Cd3Tl2Sb3 (C2/m)
functional: HSE06
computed least direct gap: 0.60 eV
computed band gap with spin-orbit coupling: 0.17 eV
computed least direct gap with spin-orbit coupling: 0.43 eV

CeSiO4 (I41/amd)
functional: HSE06
computed least direct gap: 3.39 eV
density: 5.14 g/cm³
energy above competing phases: 23 meV/atom

Lu₂CaK₇B₁₅O₃₀ (R32, No. 155)
functional: r2SCAN
computed least direct gap: 4.95 eV

CuCeRb₂Cl₈ (P1̄, No. 2)
functional: HSE06
computed least direct gap: 2.53 eV

C8H5CoKO5 (C2/c)
functional: HSE06
computed least direct gap: 3.34 eV

Mn₈Ca₅Sr₃O₂₄ (Pmc2₁, No. 26)
functional: r2SCAN
computed least direct gap: 1.15 eV

HgDy₂O₄ (C2/m, No. 12)
functional: r2SCAN
remark: 4f levels left out
computed least direct gap: 2.79 eV
computed band gap with spin-orbit coupling: 2.72 eV
computed least direct gap with spin-orbit coupling: 2.80 eV

CoLa₂GeO₆ (R3̄, No. 148)
functional: HSE06
computed least direct gap: 4.35 eV

zircon (ZrSiO₄)
functional: HSE06
computed least direct gap: 6.77 eV
computed band gap with spin-orbit coupling: 6.49 eV
density: 4.66 g/cm³
energy above competing phases: -20 meV/atom
observed: band gap = 6.5 eV (body-centred tetragonal, approximate), density = 4.6 g/cm³ (zircon, natural zircon sand grains)

PtSr₃Sb₂ (Pnma, No. 62)
functional: HSE06
computed least direct gap: 0.41 eV
computed band gap with spin-orbit coupling: 0.39 eV
computed least direct gap with spin-orbit coupling: 0.43 eV

BaLi₂GeSeS₃ (Cm, No. 8)
functional: HSE06
computed least direct gap: 2.96 eV
computed band gap with spin-orbit coupling: 2.96 eV

BiCs₅O (Immm, No. 71)
functional: HSE06
computed least direct gap: 0.70 eV
computed band gap with spin-orbit coupling: 0.37 eV
computed least direct gap with spin-orbit coupling: 0.42 eV

Cu₂NaO₂ (Pnma, No. 62)
functional: HSE06
computed least direct gap: 2.61 eV

W₂ScAgO₈ (C2/m, No. 12)
functional: HSE06
computed least direct gap: 4.25 eV
computed band gap with spin-orbit coupling: 4.16 eV
density: 7.55 g/cm³
energy above competing phases: 56 meV/atom

cubic lithium cesium molybdate
functional: r2SCAN
computed least direct gap: 5.06 eV
observed: optical gap = 4.2 eV (single crystal, optical absorption edge)

PuPbCsCl₆ (P1, No. 1)
functional: HSE06
computed least direct gap: 3.66 eV